A neutral Se monovacancy in β-InSe (biaxially strained by +1.5% in the (0001) plane, supercell of 32 atoms, indium-rich) was studied in vdW-DF-C09 (remark: doubtful: it includes the strain energy of another functional's geometry), where its formation energy equals 1.50 eV.

Ca2AsI [R-3m] was studied in HSE06+D3, where its computed least direct gap equals 2.46 eV, its density equals 4.02 g/cm³ and its energy above competing phases equals -25 meV/atom.

As measured, Zn2CaAs2 (P-3m1) has a volume of 21.03 Å³/atom (diffraction). Zn₂CaAs₂ [P3̄m1, trigonal] was studied in DFT-PBE, where its volume equals 21.4 Å³ per atom.

In experiments on SiC (F-43m) at ambient pressure, the volume is 10.35 Å³/atom (diffraction). 3C-SiC [F4̄3m, cubic] (at 3 GPa) was studied in Tersoff (force field), where its volume equals 10.2 Å³ per atom.

Within DFT-PBEsol, CdCSe3 [R-3c] is found to have a shear modulus (Hill average) of 14.47 GPa, a Young's modulus (Hill average) of 39.29 GPa, an elastic constant C11 of 83.97 GPa, an elastic constant C12 of 45.49 GPa and an elastic constant C13 of 34.92 GPa.

Au₂Pd₅Mn [P4/mmm, tetragonal] was studied in DFT-r2SCAN, where its density equals 13.11 g/cm³, its cohesive energy equals 4.05 eV/atom and its states at Fermi level equals 0.74 per eV per atom.

Within MACE-MPA-0 (machine-learned potential), zinc-blende BP [F4̄3m, cubic] (-1% uniaxial deformation along [111]) is found to have an energy relative to the unstrained cell of 1.240 meV/atom and a uniaxial stress, positive in tension of -3.432 GPa.

When Ca3SiO (Pnma) is measured, the band gap is 0.87 eV (powder, diffuse reflectance). Within DFT-HSE06, orthorhombic antiperovskite Ca₃SiO [Pnma, orthorhombic] is found to have a computed band gap of 0.62 eV.